{"formula": "AlBaInTe4", "sg": "P4/nbm", "xc": "DFT-HSE06", "high-frequency dielectric constant": 6.66, "index of refraction": 2.58, "Δn": 0.330, "below-bandgap Fresnel reflectance": 0.195, "electronic polarizability α_e [Å³ per formula unit]": 40.5}
{"formula": "AgLaSeTe", "sg": "P21/c", "xc": "r2SCAN and r2SCAN+rVV10", "high-frequency dielectric constant": 10.4, "ionic dielectric constant": 11.4, "index of refraction": 3.23, "Δn": 0.223, "below-bandgap Fresnel reflectance": 0.277, "electronic polarizability α_e [Å³ per formula unit]": 19.2}
{"formula": "AgO6Y3", "sg": "P-1", "xc": "DFT-HSE06", "high-frequency dielectric constant": 4.63, "index of refraction": 2.15, "Δn": 0.418, "below-bandgap Fresnel reflectance": 0.134, "electronic polarizability α_e [Å³ per formula unit]": 17.6}
{"formula": "O7SnTiY2", "sg": "Imma", "xc": "DFT-HSE06", "high-frequency dielectric constant": 4.29, "index of refraction": 2.07, "Δn": 0.040, "below-bandgap Fresnel reflectance": 0.121, "electronic polarizability α_e [Å³ per formula unit]": 16.8}
{"formula": "Ag3CuIn4Te8", "sg": "P-4", "xc": "r2SCAN and r2SCAN+rVV10", "high-frequency dielectric constant": 10.4, "ionic dielectric constant": 2.35, "index of refraction": 3.23, "Δn": 0.007, "below-bandgap Fresnel reflectance": 0.278, "electronic polarizability α_e [Å³ per formula unit]": 94.2}
{"formula": "orthorhombic Dy2O5Ti", "xc": "DFT-HSE06", "high-frequency dielectric constant": 3.91, "index of refraction": 1.98, "Δn": 0.022, "below-bandgap Fresnel reflectance": 0.108, "electronic polarizability α_e [Å³ per formula unit]": 12.6}
{"formula": "Cd3MgTe4", "sg": "P-43m", "xc": "r2SCAN and r2SCAN+rVV10", "high-frequency dielectric constant": 6.69, "ionic dielectric constant": 2.79, "index of refraction": 2.59, "Δn": 0.000, "below-bandgap Fresnel reflectance": 0.196, "electronic polarizability α_e [Å³ per formula unit]": 42.9}
{"formula": "F2OSeSm2", "sg": "P63/m", "xc": "DFT-r2SCAN", "high-frequency dielectric constant": 4.45, "ionic dielectric constant": 8.83, "index of refraction": 2.11, "Δn": 0.175, "below-bandgap Fresnel reflectance": 0.127, "electronic polarizability α_e [Å³ per formula unit]": 13.1}
{"formula": "pyroxmangite (manganese metasilicate)", "sg": "P-1", "measured": "MnSiO3 (rhodonite, P-1): refractive index = 1.724 (natural mineral), size of the birefringence = 0.013 (single crystal, at 589 nm)", "xc": "DFT-HSE06", "high-frequency dielectric constant": 3.00, "index of refraction": 1.73, "Δn": 0.020, "below-bandgap Fresnel reflectance": 0.072, "electronic polarizability α_e [Å³ per formula unit]": 5.54}
{"formula": "BaO10P2V2", "sg": "P21/c", "xc": "DFT-HSE06", "high-frequency dielectric constant": 3.09, "index of refraction": 1.76, "Δn": 0.058, "below-bandgap Fresnel reflectance": 0.076, "electronic polarizability α_e [Å³ per formula unit]": 19.2}
{"formula": "Al14N15Sc", "sg": "Cmc21", "xc": "DFT-r2SCAN", "high-frequency dielectric constant": 4.37, "lowest optical phonon frequency ω_opt(Γ) [cm-1]": 85, "highest phonon frequency at Γ with the non-analytical term correction [cm-1]": 916, "mean wavenumber of the polar vibrational modes [cm-1]": 603}
{"formula": "BaLaCuSe2S", "sg": "Cmcm", "xc": "DFT-HSE06", "high-frequency dielectric constant": 6.14, "index of refraction": 2.48, "Δn": 0.126, "below-bandgap Fresnel reflectance": 0.181, "electronic polarizability α_e [Å³ per formula unit]": 23.7}
{"formula": "Ca3Fe2W2O12", "sg": "Pm", "xc": "r2SCAN+U and HSE06", "remark": "has imaginary modes", "high-frequency dielectric constant": 4.91, "index of refraction": 2.22, "Δn": 0.008, "below-bandgap Fresnel reflectance": 0.143, "electronic polarizability α_e [Å³ per formula unit]": 30.7, "highest infrared-active longitudinal optical mode frequency [cm-1]": 897}
{"formula": "W2MoSe6", "sg": "P3m1", "xc": "DFT-HSE06", "high-frequency dielectric constant": 11.2, "index of refraction": 3.34, "Δn": 1.425, "below-bandgap Fresnel reflectance": 0.291, "electronic polarizability α_e [Å³ per formula unit]": 35.3}
{"formula": "GaLa2O6Sc", "sg": "P21/c", "xc": "DFT-r2SCAN", "high-frequency dielectric constant": 4.63, "ionic dielectric constant": 23.2, "index of refraction": 2.15, "Δn": 0.036, "below-bandgap Fresnel reflectance": 0.133, "electronic polarizability α_e [Å³ per formula unit]": 16.4}
{"formula": "C6H4Cl2N2NiO", "sg": "P2/c", "xc": "r2SCAN+rVV10 and HSE06", "high-frequency dielectric constant": 3.22, "ionic dielectric constant": 0.87, "index of refraction": 1.79, "Δn": 0.238, "below-bandgap Fresnel reflectance": 0.081, "electronic polarizability α_e [Å³ per formula unit]": 18.5}
{"formula": "PZT 60/40", "sg": "Cm", "measured": "PbZr0.6Ti0.4O3 (alloy, R3m): refractive index = 2.45 (film, at 800 nm, ellipsometry)", "xc": "DFT-HSE06", "high-frequency dielectric constant": 5.48, "index of refraction": 2.34, "Δn": 0.090, "below-bandgap Fresnel reflectance": 0.161, "electronic polarizability α_e [Å³ per formula unit]": 49.5}
{"formula": "langasite-type Ga5La3O14Sn", "xc": "DFT-r2SCAN", "remark": "has imaginary modes", "high-frequency dielectric constant": 3.80, "index of refraction": 1.95, "Δn": 0.014, "below-bandgap Fresnel reflectance": 0.104, "electronic polarizability α_e [Å³ per formula unit]": 35.3, "highest infrared-active longitudinal optical mode frequency [cm-1]": 749}
{"formula": "calcium-ferrite-type CaGa2O4", "sg": "Pnma", "measured": "CaGa2O4 (phase not stated): refractive index = 1.751 (at 589 nm, least principal value)", "xc": "DFT-HSE06", "high-frequency dielectric constant": 3.80, "index of refraction": 1.95, "Δn": 0.037, "below-bandgap Fresnel reflectance": 0.103, "electronic polarizability α_e [Å³ per formula unit]": 8.27}
{"formula": "Mn3NbO8", "sg": "Cc", "xc": "r2SCAN+U shifted to the HSE06 gap", "high-frequency dielectric constant": 5.71, "index of refraction at 589 nm": 2.55, "zero-frequency electronic birefringence Δn(0)": 0.168, "double refraction for 589 nm light": 0.190, "energy at which direct absorption first reaches 1 per micrometre [eV]": 2.44}
{"formula": "scandium aluminate", "sg": "P21/m", "xc": "DFT-r2SCAN", "high-frequency dielectric constant": 3.32, "ionic dielectric constant": 6.44, "index of refraction": 1.82, "Δn": 0.109, "below-bandgap Fresnel reflectance": 0.085, "electronic polarizability α_e [Å³ per formula unit]": 6.16}
{"formula": "Ba6Ni5O15", "sg": "R32", "xc": "DFT-HSE06", "high-frequency dielectric constant": 5.05, "index of refraction": 2.25, "Δn": 0.433, "below-bandgap Fresnel reflectance": 0.148, "electronic polarizability α_e [Å³ per formula unit]": 49.8}
{"formula": "Al4As4CdSe", "sg": "R3m", "xc": "DFT-r2SCAN", "high-frequency dielectric constant": 7.94, "ionic dielectric constant": 2.38, "index of refraction": 2.82, "Δn": 0.049, "below-bandgap Fresnel reflectance": 0.227, "electronic polarizability α_e [Å³ per formula unit]": 39.7}
{"formula": "barium superoxide", "sg": "P21/c", "xc": "DFT-HSE06", "high-frequency dielectric constant": 2.61, "index of refraction": 1.62, "Δn": 0.173, "below-bandgap Fresnel reflectance": 0.055, "electronic polarizability α_e [Å³ per formula unit]": 7.08}
{"formula": "lithium peroxide", "sg": "P-62m", "xc": "DFT-r2SCAN", "high-frequency dielectric constant": 2.74, "ionic dielectric constant": 5.62, "index of refraction": 1.66, "Δn": 0.306, "below-bandgap Fresnel reflectance": 0.061, "electronic polarizability α_e [Å³ per formula unit]": 2.82}
{"formula": "CdK6Te4", "sg": "P63mc", "xc": "DFT-HSE06", "high-frequency dielectric constant": 3.91, "index of refraction": 1.98, "Δn": 0.038, "below-bandgap Fresnel reflectance": 0.108, "electronic polarizability α_e [Å³ per formula unit]": 50.8}
{"formula": "CuO9P3", "sg": "Cc", "xc": "DFT-HSE06", "high-frequency dielectric constant": 3.74, "index of refraction": 1.93, "Δn": 0.164, "below-bandgap Fresnel reflectance": 0.101, "electronic polarizability α_e [Å³ per formula unit]": 17.4}
{"formula": "In7Te10", "sg": "R32", "xc": "DFT-HSE06", "high-frequency dielectric constant": 8.05, "index of refraction": 2.84, "Δn": 0.104, "below-bandgap Fresnel reflectance": 0.229, "electronic polarizability α_e [Å³ per formula unit]": 103}
{"formula": "potassium lanthanum tetraphosphate", "sg": "P21", "xc": "DFT-HSE06", "high-frequency dielectric constant": 2.49, "index of refraction": 1.58, "Δn": 0.017, "below-bandgap Fresnel reflectance": 0.050, "electronic polarizability α_e [Å³ per formula unit]": 20.2}
{"formula": "InLaTe2", "sg": "Amm2", "xc": "DFT-HSE06", "high-frequency dielectric constant": 18.4, "index of refraction": 4.29, "Δn": 1.325, "below-bandgap Fresnel reflectance": 0.386, "electronic polarizability α_e [Å³ per formula unit]": 25.3}
{"formula": "Zn4Se3S", "sg": "P-43m", "xc": "r2SCANh", "high-frequency dielectric constant": 5.82, "lowest optical phonon frequency ω_opt(Γ) [cm-1]": 76, "highest phonon frequency at Γ with the non-analytical term correction [cm-1]": 309}
{"formula": "NiCo5O12", "sg": "P-1", "xc": "r2SCAN+U+rVV10 and HSE06", "high-frequency dielectric constant": 8.36, "ionic dielectric constant": 3.45, "index of refraction": 2.89, "Δn": 1.485, "below-bandgap Fresnel reflectance": 0.236, "electronic polarizability α_e [Å³ per formula unit]": 30.0}